With DFT-HSE06, we obtain for ScFe₄P₂(0 0 1) (P4₂/mnm) (slab thickness = 5.3 Å) a net magnetic moment of 1.58 μB/atom.
With DFT-r2SCAN, we obtain for rock-salt HoSe (Fm-3m) (remark: 4f moments left out) a net magnetic moment of 0.00 μB/atom.
Calculations on Cu2ZnSnTe2Se2 (P1) with DFT-r2SCAN yield a net magnetic moment of 0.00 μB/atom.
Calculations on Na₂AuF₈ (C2/m) with DFT-r2SCAN yield a net magnetic moment of 0.09 μB/atom.
With DFT-r2SCAN, we obtain for NbVSe₄ (Pm) a net magnetic moment of 0.33 μB/atom.
With vdW-DF3-opt2, we obtain for copper(II) metaarsenite (CuAs₂O₄) (P4₂/mbc) a net magnetic moment of 0.14 μB/atom. Measurements on it find a net moment of 0.15 μB/atom (at 1.85 K, by SQUID magnetometry, on randomly oriented crystals).
Calculations on Cs₃Ag₂HP₄O₁₄ (P-1) with DFT-r2SCAN yield a net magnetic moment of 0.00 μB/atom.
Calculations on Rb3Li2PuBr9 (P-3m1) with r2SCAN+rVV10 yield a net magnetic moment of 0.00 μB/atom.
With DFT-r2SCAN, we obtain for HfFeSi (P-62m) a net magnetic moment of 0.00 μB/atom.
Calculations on C10H10FeN4O10 (P-1) (at 3 GPa) with mTASK yield a net magnetic moment of 0.11 μB/atom.
With DFT-r2SCAN, we obtain for MnAlAsSe (R3m) a net magnetic moment of 0.00 μB/atom.
With DFT-r2SCAN, we obtain for TaTi₂ (Fd-3m) a net magnetic moment of 0.69 μB/atom.
With DFT-PBEsol, we obtain for Co2AuSn2 (P3m1) (at 3 GPa) a net magnetic moment of 0.08 μB/atom.
Calculations on B20 CrGe (P213) with BEEF-vdW yield a net magnetic moment of 0.49 μB/atom.
With DFT-r2SCAN, we obtain for CuSi2BS6 (I-42d) a net magnetic moment of 0.00 μB/atom.
With r2SCAN+U, we obtain for Ba₃Mo₂O₂(PO₄)₄ (P-1) a net magnetic moment of 0.07 μB/atom.
With r2SCAN+rVV10, we obtain for In4GeSb4 (I4/m) a net magnetic moment of 0.00 μB/atom.
With HSEsol, we obtain for Cs₄MoS₄ (P-43m) (constrained to the Rb₄MoS₄ lattice) a net magnetic moment of 0.22 μB/atom.
With DFT-r2SCAN, we obtain for TiMnP (Pnma) a net magnetic moment of 0.67 μB/atom.
Calculations on Sc₂S (P4/nmm) with DFT-r2SCAN yield a net magnetic moment of 0.12 μB/atom.
Calculations on cubic gadolinia with PBE+D3 yield a net magnetic moment of 0.00 μB/atom.
Calculations on HfVS₄ (P-3m1) with DFT (LDA) yield a net magnetic moment of 0.17 μB/atom.
With revTPSS, we obtain for B1 cerium monosulfide a net magnetic moment of 0.00 μB/atom.
Calculations on pyrochlore yttrium dititanate with r2SCAN+rVV10 yield a net magnetic moment of 0.00 μB/atom.
With HSEsol, we obtain for β-BaZn₂P₂ a net magnetic moment of 0.00 μB/atom.
With r2SCAN+U, we obtain for Sr6ScCr(BO3)6 (R-3) a net magnetic moment of 0.09 μB/atom.
With DFT-r2SCAN, we obtain for VW₂Pt₈ (C2/m) a net magnetic moment of 0.00 μB/atom.
With DFT-r2SCAN, we obtain for W₃Sn (P4/nmm) a net magnetic moment of 0.00 μB/atom.
With r2SCAN+rVV10, we obtain for vanadium(V) oxide (V₂O₅) (P4) a net magnetic moment of 0.00 μB/atom.
With SCAN+rVV10, we obtain for MgVO₃ (Cmcm) a net magnetic moment of 0.20 μB/atom.
Calculations on Ba₃Cu₂O₆ (I4/mmm) with DFT-r2SCAN yield a net magnetic moment of 0.00 μB/atom.
With r2SCAN+U, we obtain for Ni₉MnO₁₀ (C2/m) a net magnetic moment of 0.15 μB/atom.